{"compound": "Ca4PBiO", "space_group": "I4mm", "system": "+1% biaxial strain in the (100) plane, other dimensions held", "method": "PET-MAD-S 1.6 (machine-learned potential)", "energy relative to the unstrained cell [meV/atom]": 1.773, "mean in-plane stress, positive in tension [GPa]": 1.136}
{"compound": "Na8S3O", "space_group": "Pm-3m, #221", "method": "DFT (PBEsol)", "mean electronic relative permittivity": 3.577, "long-wavelength refractive index (mean over directions)": 1.891, "birefringence (extraordinary less ordinary index)": 0.000}
{"compound": "Zr5Sn", "space_group": "Cmmm", "method": "DFT (r2SCAN)", "formation energy [eV/atom]": -0.25}
{"compound": "4H-Ge", "space_group": "P63/mmc, #194", "system": "+4.5% (0001) biaxial strain", "method": "hybrid DFT (HSE06)", "calculated band gap [eV]": 0.00}
{"compound": "CsInMo2O8", "space_group": "P-3m1, #164", "method": "DFT (r2SCAN)", "density [g/cm³]": 3.88, "energy above competing phases [meV/atom]": -30, "cohesive energy [eV/atom]": 5.24}
{"compound": "RaGe2Br6", "space_group": "Cmmm", "method": "hybrid DFT (HSE06)", "calculated band gap [eV]": 0.92}
{"compound": "(HF)3(NF3)", "space_group": "P21", "method": "r2SCAN+rVV10", "density [g/cm³]": 2.02, "energy above competing phases [meV/atom]": 11, "cohesive energy [eV/atom]": 2.94}
{"compound": "CaTaN2", "space_group": "P63/mmc, #194", "method": "DFT (r2SCAN)", "formation energy [eV/atom]": -1.41, "expt.": "CaTaN2 (R-3m): formation enthalpy = -643.7 kJ/mol (powder, high-temperature oxide melt drop solution calorimetry)"}
{"compound": "MgGeN2", "space_group": "P3m1, #156", "method": "GW (G0W0 from PBE)", "calculated smallest direct gap [eV]": 0.701, "expt.": "MgGeN2 (Pna21): band gap = 4.28 eV (film, optical transmittance)"}
{"compound": "W3ReC3", "space_group": "P3m1, #156", "system": "ion: Cu, by: interstitial", "method": "the learned potential PET-MAD (on structures that it relaxed and DFT didn't)", "migration barrier for interstitial Cu, by a learned potential [eV]": 0.95}
{"compound": "KLiZnO2", "space_group": "C2/m", "method": "hybrid DFT (HSE06)", "calculated least direct gap [eV]": 3.96}
{"compound": "anti-Ruddlesden-Popper Ba4Sb2O", "space_group": "I4/mmm, #139", "method": "r2SCAN+rVV10", "volume [Å³/atom]": 35.9, "expt.": "volume = 33.55 Å³/atom (diffraction)"}
{"compound": "Ga3P2As", "space_group": "P3m1, #156", "method": "DFT (PBE)", "formation energy [eV/atom]": -0.38}
{"compound": "ScBe2P2", "space_group": "P-3m1, #164", "method": "DFT (r2SCAN)", "phonon-limited resistivity at 300 K along the best direction in r2SCAN [μΩ cm]": 13.62, "ratio of the highest to the lowest resistivity by direction in r2SCAN": 3.98, "phonon-limited resistivity at 77 K by Ziman's formula in r2SCAN [μΩ cm]": 1.62, "rise of the phonon-limited resistivity with temperature at 300 K [% per K]": 0.419, "Drude lifetime of the electrons at 300 K in r2SCAN [fs]": 12.6, "plasma energy in r2SCAN [eV]": 4.62}
{"compound": "Ba5Pd6Ge6", "space_group": "Im-3m", "method": "a learned potential, quasi-harmonic to first order, on a structure that the potential relaxed and DFT didn't", "thermal expansion along c at 300 K by a learned potential [10⁻⁶/K]": 13.7}
{"compound": "ellisite (Tl3AsS3)", "space_group": "R3m, #160", "method": "DFT (r2SCAN)", "net magnetic moment [μB/atom]": 0.00}
{"compound": "BeZnS2", "space_group": "P3m1", "method": "DFT (PBEsol)", "lowest optical phonon at the zone centre (negative if imaginary) [cm⁻¹]": 107.4, "mean electronic relative permittivity": 5.693, "mean linear thermal expansion coefficient at 300 K [10⁻⁶/K]": 6.569, "thermal expansion coefficient across the c axis at 300 K [10⁻⁶/K]": 7.388, "thermal expansion coefficient along the c axis at 300 K [10⁻⁶/K]": 4.932, "mean Grüneisen parameter at 300 K": 0.819}
{"compound": "BaSn2", "space_group": "P-3m1, #164", "method": "r2SCAN+rVV10", "density [g/cm³]": 5.89, "energy above competing phases [meV/atom]": -39, "cohesive energy [eV/atom]": 3.78, "states at Fermi level [per eV per atom]": 0.05}
{"compound": "Ba3La2Ge3", "space_group": "P63/mcm", "method": "DFT (r2SCAN)", "formation energy [eV/atom]": -0.64}
{"compound": "(N2S3)(AsF6)2", "space_group": "P1, #1", "method": "r2SCAN+D4", "calculated band gap [eV]": 2.74}
{"compound": "CoCu2(0001) slab", "space_group": "P-3m1, #164", "system": "d_slab = 19.0 Å", "method": "DFT (PBE)", "mean distance to the nearest neighbour [Å]": 2.520, "distance between the film's outermost nuclei [Å]": 16.84, "shortest distance between two atoms [Å]": 2.520}
{"compound": "WO3", "space_group": "P4/nmm, #129", "system": "-1.5% (100) biaxial strain", "method": "MACE-MPA-0 (machine-learned potential)", "volume [Å³/atom]": 14.2, "expt.": "unstrained WO3 (P4/nmm): volume = 13.83 Å³/atom (diffraction)"}
{"compound": "AgTiO3", "space_group": "Im-3, #204", "method": "DFT (r2SCAN)", "largest atomic moment [μB]": 0.24, "magnetisation [T]": 0.00, "size of the spin polarisation at Fermi level [%]": 0.0, "lead of parallel spins over the best other order [meV per magnetic atom]": -3}
{"compound": "Li3EuAg2", "space_group": "P6/mmm, #191", "method": "DFT (r2SCAN)", "net magnetic moment [μB/atom]": 1.25}